Simulation summary

According to DFT (r2SCAN), WNb₃LaO₁₂ in Pm has a crystal density of 5.48 g/cm3, a ΔE vs. competing phases of 34 meV/atom and an energy of cohesion of 6.75 eV atom⁻¹.

At the r2SCAN+U level, lithium iron dioxide in Fd3̄m shows a largest site-resolved magnetic moment of 4.01 μ_B, a magnetization of 1.59 T and an energy change from FM to the most stable non-FM ordering of 2.3 meV per magnetic atom. As measured, LiFeO2 (tetragonal, I41/amd) has an ordered moment of 4.5 μB (for Fe, 77 K).

According to PBEsol on HSE06 bands + spin-orbit coupling, wurtzite boron monophosphide in P6₃mc (biaxially strained by +0.8% in the (112̄0) plane) has a hole mobility μ⊥ at 300 K (perpendicular to the strain plane) of 4925 cm2/V·s. Measurements on unstrained BP (F-43m) find a hole mobility of 500 cm²/(V s) (300 K, drift mobility, purest material).

At the DFT (r2SCAN) level, SrMg5Sn3 in Cmcm shows a V/N of 27.2 Å^3/atom.

At the DFT (r2SCAN) level, SnBaH in Cmcm shows an electron-phonon resistivity at 300 K of 65.9 micro-ohm cm.

At the PBEsol, Reuss's bound at 300 K level, AlZnIr₂ in Fm3̄m shows a PBEsol Reuss bulk modulus KR at 300 K of 235 GPa.

According to DFT (PBEsol), ZB indium(III) phosphide has a hole eff. mass (directional harmonic avg.) of 0.111 m_e, a VRH shear modulus G of 32.27 GPa, a VRH-averaged elastic modulus E of 83.42 GPa, an elastic stiffness coefficient c11 of 94.77 GPa and an elastic stiffness coefficient c12 of 53.09 GPa. In experiments on it, the hole mass is 0.64 m_e (density-of-states), the shear modulus is 34 GPa, the Young's modulus is 86 GPa, the C11 is 101.1 GPa and the C12 is 58 GPa (zincblende).

At the DFT (PBEsol) level, VTi₂CN₂ in I4mm (remark: without LO-TO splitting) shows a maximum zone-center phonon frequency (no LO-TO splitting) of 669 cm⁻¹.